First-principles data

formula & space group & system & lab value & functional & remark & result \\
\hline
Fe6CoPd5 & Immm & - & - & r2SCAN+SOC & - & spin magnetisation 1.61 T \\
Co8Pt3 & I4/mmm & - & - & r²SCAN & - & energy of formation -0.04 eV/atom \\
BKNaP2Rb & C2/m & - & - & r²SCAN & - & r2SCAN gap without the coupling 2.19 eV \\
barium manganese fluoride (BaMnF4) & I4/mcm & - & BaMnF4 (Cmc21): ordered moment = 4.8 μB (for Mn, neutron diffraction) & r2SCAN+U & - & largest spin moment within a sphere 4.17 μB; mean spin splitting in the top 1 eV of filled states 0.060 eV; mean spin splitting in the bottom 1 eV of empty states 0.077 eV; best other order less best altermagnet -0.1 meV per magnetic atom \\
CuPd & R-3m & - & - & mBEEF & - & density of states within about 0.2 eV of the Fermi level 0.460 states/eV per atom; mean Fermi velocity 6.455 10⁵ m/s \\
LiHgBiF6 & P3 & - & - & GGA-PBEsol & - & lowest optical phonon at the zone centre (negative if imaginary) 57.43 cm⁻¹; mean electronic relative permittivity 3.480; long-wavelength refractive index (mean over directions) 1.865; birefringence (extraordinary less ordinary index) 0.046 \\
Ba5BiSbO2 & P4/mmm & - & - & r2SCAN+SOC & The undoped crystal's own electrons and holes change the coefficient by 10 μV/K or more up to 10¹⁸ per cm³ at 600 K and up to 10¹⁹ at 900 K, and the second set's often at heavier doping and lower temperature too. Those values, of which some even have their sign reversed, hang on the gap, and on giving electrons and holes the same relaxation time. r2SCAN usually makes a gap too narrow. HSE06 gives these bands a gap of 0.52 eV & undoped carriers of each sign (300 K) 6.1e+15 per cm³; undoped carriers of each sign (600 K) 5.2e+17 per cm³; undoped carriers of each sign (900 K) 3.7e+18 per cm³ \\
Ca2MgZn16 & R3m & - & - & r²SCAN & - & interband ε2 (0.5 eV) 159; interband ε2 (0.75 eV) 73; interband ε2 (1 eV) 37; interband ε2 (1.25 eV) 27; interband ε2 (1.5 eV) 31; interband ε2 (2 eV) 30 \\
Ge/Si0.59375Ge0.34375Sn0.0625 heterojunction, strained to Ge (001) & - & - & - & HSE06+SOC & - & electron barrier from the first layer into the second -0.342 eV; hole barrier from the first layer into the second 0.340 eV; computed first layer's gap 0.716 eV; computed second layer's gap 0.714 eV \\
Ag2CdS3SeSn & Cm & In_Cd & - & DD-RSH-CAM & - & transition level above valence band (+1/0) 1.47 eV; transition level below conduction band (+1/0) 0.02 eV \\
Sc3Si3Zr2 & P63/mcm & (10-12) slab & - & r²SCAN & - & surface energy 1.54 J/m2 \\
IrNaNd2O6 & P21/c & - & - & r2SCAN shifted to the HSE06 gap & - & refractive index at long wavelengths 2.38; electronic permittivity 5.68; refractive index at 589 nm 2.41; birefringence at long wavelengths 0.205; birefringence at 589 nm 0.656; onset of direct absorption at 1 per μm 1.64 eV \\
BiCoY4 & P21/c & - & - & r²SCAN & - & net moment 0.31 μB/atom \\
ordered Ba0.5Sr0.5Pb3 & R-3m & - & - & r²SCAN & - & density 9.18 g/cm³; energy above competing phases 19 meV/atom; cohesive energy 3.05 eV/atom; states at Fermi level 0.47 per eV per atom \\
S5SnTeTl2 & Cmc21 & Sn-119 Moessbauer spectrometry & - & r2SCAN+rVV10 & - & isomer shift against CaSnO3 or SnO2 (Sn) 1.37 mm/s; quadrupole splitting (Sn) 0.89 mm/s; field gradient Vzz (Sn) -10.6 ×10²¹ V/m²; field gradient's asymmetry (Sn) 0.33 \\
MgNiO3 & R-3 & (0001) slab, 13.5-Å-thick slab & - & DFT-LDA & doubtful: it includes the strain energy of another functional's geometry & surface energy 1.09 J/m2 \\
C5H8LiNO4 & P212121 & - & - & HSE & - & computed band gap 6.32 eV \\
Rb2Se2Te & Cmc21 & - & - & r2SCAN+rVV10 & - & percent change of axes for 1 percent of volume (a) 0.29; percent change of axes for 1 percent of volume (b) 0.35; percent change of axes for 1 percent of volume (c) 0.37 \\
BaLa2MnSe5 & I4/mcm & - & - & r2SCAN+rVV10 shifted to the HSE06 gap & - & computed onset above band gap 0.49 eV; onset of direct absorption at 10 per μm 2.83 eV; direct absorption at 589 nm 0.79 per μm; efficiency of an ideal solar cell 0.5 μm thick by direct absorption 15.7 % \\
CuFeGe2Ni & Pmma & - & - & r²SCAN & - & log moment slope with log volume 2.26; hydrostatic bulk modulus 138 GPa \\
Bi2Se2Te & I4/mmm & - & - & r²SCAN & - & lowest optical phonon at the zone centre (negative if imaginary) -67.71 cm⁻¹ \\
CaPd2Sb & R-3m & - & - & r²SCAN & - & wavelength (dip in reflectance) 440 nm; reflectance (dip in reflectance) 26 % \\
Ga2Ge2O7 & C2/m & - & - & GW (G0W0 from r2SCAN) & - & computed least direct gap 5.48 eV; quasiparticle weight at valence top 0.79; quasiparticle weight at conduction bottom 0.84; computed band gap with spin-orbit coupling 5.31 eV; computed least direct gap with spin-orbit coupling 5.48 eV \\
Au2LaZn4 & P42/mnm & - & - & r²SCAN & - & width of hyperbolic range 0.00 eV; mean interband ε2 from 800 to 2500 nm 51 \\